Compound; Symmetry; System; Method; Result; experimental value
ZnCN2 (110)/AgScO2 (0001) heterojunction; -; -; r²SCAN+rVV10 with HSE06 band edges; "valence offset (film less substrate) -2.66 eV; conduction offset (film less substrate) -1.27 eV"; -
K2ZnP4O12; Cc; -; r²SCAN; "elastic constant (C11) 113 GPa; elastic constant (C12) 26.5 GPa; elastic constant (C13) 32.1 GPa; elastic constant (C22) 65.3 GPa; elastic constant (C23) 18.1 GPa; elastic constant (C33) 62.0 GPa"; -
YMnGa; Pnma; double counting: fixed, bands: pbesol, kelvin: 600; PBEsol+DMFT at 600 K with a fixed double counting, paramagnetic, with an assumed rate for phonons; "paramagnet's resistivity at 600 K by DMFT 214 μΩ cm; paramagnet's Seebeck coefficient at 600 K by DMFT 1 μV/K"; -
KRb3Sr4Bi3As; I4mm; -; r²SCAN+SOC; energy of mixing from KRb3Sr4Bi4 and KRb3Sr4As4 in the I4mm structure 8.984 meV/atom; -
SrCuAtO6; P312; -; r²SCAN+U; "energy above hull 88 meV/atom; density 5.87 g/cm³; formation energy with spin-orbit coupling -0.998 eV/atom"; -
ZnS2O6Cl2; P-3; -; r²SCAN+rVV10; hole mass (in the ab plane) 2.7 m_e; -
HfOSe; P213; -; r²SCAN; "energy above hull 65 meV/atom; cohesive energy 6.52 eV/atom; density 9.28 g/cm³; formation energy with spin-orbit coupling -2.607 eV/atom"; -
Ba8IrO2; C2/m; -; r²SCAN+rVV10; net spin moment (with spin-orbit coupling) 0.61 μB per formula unit; -
R-3m Bi(0001) on Pnma CaTiO3(010); -; -; r²SCAN+rVV10; "shortest distance across 2.93 Å; interface dipole -0.29 eV"; -
TiMo15; Cmmm; -; r²SCAN; "colour CIELAB (L*) 82; colour CIELAB (a*) 0.00; colour CIELAB (b*) 1; colour CIELAB (C*) 1"; -
(100)-oriented orthorhombic BaSi2 surface; -; top layer Ba, then Si, from the bulk band edges; HSE06; surface electron affinity 1.76 eV; BaSi2 (Pnma): surface electron affinity = 3.2 eV (film)
α-Sn; -; +0.8% uniaxial strain along [001]; TM; volume 34.4 Å³/atom; unstrained Sn (Fd-3m): volume = 34.19 Å³/atom (diffraction)
Er3Pd8Sb4; Fm-3m; -; r²SCAN; states at Fermi level with spin-orbit coupling 0.54 per eV per atom; -
InGaP2 (001) [zincblende (100)] with a CaS (100) overlayer; -; -; r²SCAN+rVV10; "work of separation 0.805 J/m²; shortest distance across 2.50 Å; interface dipole -1.35 eV"; -
Hf2ZrN4; Cmcm; hole-type charge carriers; HSE06 + SOC; "Seebeck coefficient at 900 K (doping 1e+18 per cm³) 63 μV/K; Seebeck coefficient at 900 K (doping 1e+19 per cm³) 444 μV/K; Seebeck coefficient at 900 K (doping 1e+20 per cm³) 286 μV/K; Seebeck coefficient at 900 K (doping 1e+21 per cm³) 117 μV/K"; -
Ca2AgZn3Sn4; P-4m2; -; r²SCAN; "mean Bader basin volume (Ca) 16.1 Å³; mean Bader basin volume (Ag) 23.2 Å³; mean Bader basin volume (Zn) 19.8 Å³; mean Bader basin volume (Sn) 30.2 Å³"; -